CaLa₂CoBi [P4/mmm]
functional: r²SCAN+rVV10
shear modulus G: 33.2 GPa
Young's modulus: 81.7 GPa
Poisson's ratio (μ): 0.23
crystallographic density D_x: 6.79 g/cm^3
bulk modulus −V(∂P/∂V): 50.6 GPa
universal elastic anisotropy (A_U): 0.04

La₂RhIr₃ [R3̄m]
functional: r²SCAN
shear modulus G: 61.5 GPa
Young's modulus: 165 GPa
Poisson's ratio (μ): 0.34
crystallographic density D_x: 14 g/cm^3
bulk modulus −V(∂P/∂V): 176 GPa
universal elastic anisotropy (A_U): 0.30

Zr₂Ti₂BiSb [I4mm]
functional: r²SCAN
shear modulus G: 42.3 GPa
Young's modulus: 113 GPa
Poisson's ratio (μ): 0.33
crystallographic density D_x: 7.92 g/cm^3
bulk modulus −V(∂P/∂V): 112 GPa
universal elastic anisotropy (A_U): 1.6

Ti₅Si [Cmmm]
functional: r²SCAN
shear modulus G: 59.3 GPa
Young's modulus: 153 GPa
Poisson's ratio (μ): 0.29
crystallographic density D_x: 4.56 g/cm^3
bulk modulus −V(∂P/∂V): 121 GPa
universal elastic anisotropy (A_U): 0.82

Ba₅AuP₂O [Cmc2₁]
functional: r²SCAN+rVV10
shear modulus G: 12.2 GPa
Young's modulus: 32.7 GPa
Poisson's ratio (μ): 0.34
crystallographic density D_x: 5.79 g/cm^3
bulk modulus −V(∂P/∂V): 32.3 GPa
universal elastic anisotropy (A_U): 2.5

MgSc₂GaTiN₅ [P3m1]
functional: r²SCAN
shear modulus G: 68 GPa
Young's modulus: 181 GPa

Nd₄Mg₃Co₂ [P2/m]
functional: r²SCAN
shear modulus G: 19.7 GPa
Young's modulus: 51.0 GPa
Poisson's ratio (μ): 0.29
crystallographic density D_x: 5.45 g/cm^3
bulk modulus −V(∂P/∂V): 40.5 GPa
universal elastic anisotropy (A_U): 1.2

CaPt3S4 [Pm-3n]
functional: r²SCAN
shear modulus G: 43 GPa
Young's modulus: 116 GPa

ScZr2Rh3 [P4/mmm]
functional: r²SCAN
shear modulus G: 26.5 GPa
Young's modulus: 75.4 GPa
Poisson's ratio (μ): 0.42
crystallographic density D_x: 8.56 g/cm^3
bulk modulus −V(∂P/∂V): 160 GPa
universal elastic anisotropy (A_U): 3.2

MgPd₅In₄ [P4/mmm]
functional: r²SCAN
shear modulus G: 34.7 GPa
Young's modulus: 95.3 GPa
Poisson's ratio (μ): 0.37
crystallographic density D_x: 9.85 g/cm^3
bulk modulus −V(∂P/∂V): 127 GPa
universal elastic anisotropy (A_U): 2.9

Pd₂AuGa [P4/mmm]
functional: r²SCAN
shear modulus G: 43.5 GPa
Young's modulus: 120 GPa
Poisson's ratio (μ): 0.38
crystallographic density D_x: 13.1 g/cm^3
bulk modulus −V(∂P/∂V): 165 GPa
universal elastic anisotropy (A_U): 0.87

Sm2Pd3Si5 [Ibam]
functional: r²SCAN
shear modulus G: 66 GPa
Young's modulus: 170 GPa

CoSb₂O₃Br₂ [P1̄]
functional: r²SCAN+U+rVV10
shear modulus G: 10.6 GPa
Young's modulus: 28.3 GPa
Poisson's ratio (μ): 0.33
crystallographic density D_x: 5.23 g/cm^3
bulk modulus −V(∂P/∂V): 22.1 GPa
universal elastic anisotropy (A_U): 5.2

Fe3N [C2221]
functional: r²SCAN
shear modulus G: 75.4 GPa
Young's modulus: 197 GPa
Poisson's ratio (μ): 0.31
crystallographic density D_x: 7.19 g/cm^3
bulk modulus −V(∂P/∂V): 170 GPa
universal elastic anisotropy (A_U): 0.36
experimental value: Fe3N (P6322): density 7.36 g/cm³, bulk modulus 154 GPa (powder, synchrotron X-ray diffraction in a diamond anvil cell); Fe3N (ε, P6322): shear modulus 78 GPa, Young's modulus 203 GPa, Poisson's ratio 0.32

ordered CaMg₀.₅Zn₄.₅ [R3̄m]
functional: r²SCAN
shear modulus G: 23.8 GPa
Young's modulus: 63.5 GPa
Poisson's ratio (μ): 0.33
crystallographic density D_x: 5.41 g/cm^3
bulk modulus −V(∂P/∂V): 63.7 GPa
universal elastic anisotropy (A_U): 0.81

SiS (silicon monosulfide) [Cmc2₁]
functional: r²SCAN+D4
shear modulus G: 21 GPa
Young's modulus: 51 GPa

RhGe [Pnma]
functional: r²SCAN
shear modulus G: 64 GPa
Young's modulus: 170 GPa

TiCuAl₂ [P4/mmm]
functional: r²SCAN
shear modulus G: 83.2 GPa
Young's modulus: 205 GPa
Poisson's ratio (μ): 0.23
crystallographic density D_x: 4.75 g/cm^3
bulk modulus −V(∂P/∂V): 127 GPa
universal elastic anisotropy (A_U): 0.36

Ba₅O(PO₄)₃ [P6₃/m]
functional: r²SCAN
shear modulus G: 28.8 GPa
Young's modulus: 75.7 GPa
Poisson's ratio (μ): 0.32
crystallographic density D_x: 4.65 g/cm^3
bulk modulus −V(∂P/∂V): 68.5 GPa
universal elastic anisotropy (A_U): 0.04

perovskite ThTaN₃
functional: r²SCAN
shear modulus G: 151 GPa
Young's modulus: 379 GPa
Poisson's ratio (μ): 0.26
crystallographic density D_x: 11.4 g/cm^3
bulk modulus −V(∂P/∂V): 259 GPa
universal elastic anisotropy (A_U): 0.24

Ti₃WMo₂B₄ [Amm2]
functional: r²SCAN
shear modulus G: 198 GPa
Young's modulus: 474 GPa
Poisson's ratio (μ): 0.20
crystallographic density D_x: 8.27 g/cm^3
bulk modulus −V(∂P/∂V): 259 GPa
universal elastic anisotropy (A_U): 0.04

Y₆Cu₂Al [Immm]
functional: r²SCAN
shear modulus G: 27.2 GPa
Young's modulus: 70.3 GPa
Poisson's ratio (μ): 0.29
crystallographic density D_x: 4.86 g/cm^3
bulk modulus −V(∂P/∂V): 56.4 GPa
universal elastic anisotropy (A_U): 0.22

Fe₃Co₄Al [P4/mmm]
functional: r²SCAN
shear modulus G: 122 GPa
Young's modulus: 304 GPa
Poisson's ratio (μ): 0.25
crystallographic density D_x: 7.81 g/cm^3
bulk modulus −V(∂P/∂V): 203 GPa
universal elastic anisotropy (A_U): 0.47

Mg₂Mn₁₂P₇ [P6̄]
functional: r²SCAN
shear modulus G: 69.4 GPa
Young's modulus: 169 GPa
Poisson's ratio (μ): 0.22
crystallographic density D_x: 5.50 g/cm^3
bulk modulus −V(∂P/∂V): 99.6 GPa
universal elastic anisotropy (A_U): 0.08

ordered Ba₁.₅Ca₀.₅SnO₃ [P3̄m1]
functional: r²SCAN
shear modulus G: 36.1 GPa
Young's modulus: 91.9 GPa
Poisson's ratio (μ): 0.27
crystallographic density D_x: 5.70 g/cm^3
bulk modulus −V(∂P/∂V): 67.1 GPa
universal elastic anisotropy (A_U): 0.49

BiRuS [P21/c]
functional: r²SCAN
shear modulus G: 80.4 GPa
Young's modulus: 199 GPa
Poisson's ratio (μ): 0.24
crystallographic density D_x: 9.61 g/cm^3
bulk modulus −V(∂P/∂V): 126 GPa
universal elastic anisotropy (A_U): 0.29

La₂IrGe₂ [C2/m]
functional: r²SCAN
shear modulus G: 31.5 GPa
Young's modulus: 83.5 GPa
Poisson's ratio (μ): 0.33
crystallographic density D_x: 8.56 g/cm^3
bulk modulus −V(∂P/∂V): 78.5 GPa
universal elastic anisotropy (A_U): 0.66

C₉H₇ClF₃NO₄S [P1̄]
functional: r²SCAN+rVV10
shear modulus G: 5.1 GPa
Young's modulus: 13.5 GPa
Poisson's ratio (μ): 0.32
crystallographic density D_x: 1.88 g/cm^3
bulk modulus −V(∂P/∂V): 11.8 GPa
universal elastic anisotropy (A_U): 5.1

V2Fe4SnGe [P4/mmm]
functional: r²SCAN
shear modulus G: 90 GPa
Young's modulus: 228 GPa

MAX-phase Ti₂GaC
functional: GGA-PBEsol
shear modulus G: 118 GPa
Young's modulus: 281 GPa

ordered Cs₃Te₀.₅S₀.₅ [Imm2]
functional: r²SCAN+rVV10
shear modulus G: 3 GPa
Young's modulus: 8 GPa

M'-holmium tantalate
functional: r²SCAN
shear modulus G: 78.8 GPa
Young's modulus: 204 GPa
Poisson's ratio (μ): 0.29
crystallographic density D_x: 9.39 g/cm^3
bulk modulus −V(∂P/∂V): 158 GPa
universal elastic anisotropy (A_U): 0.34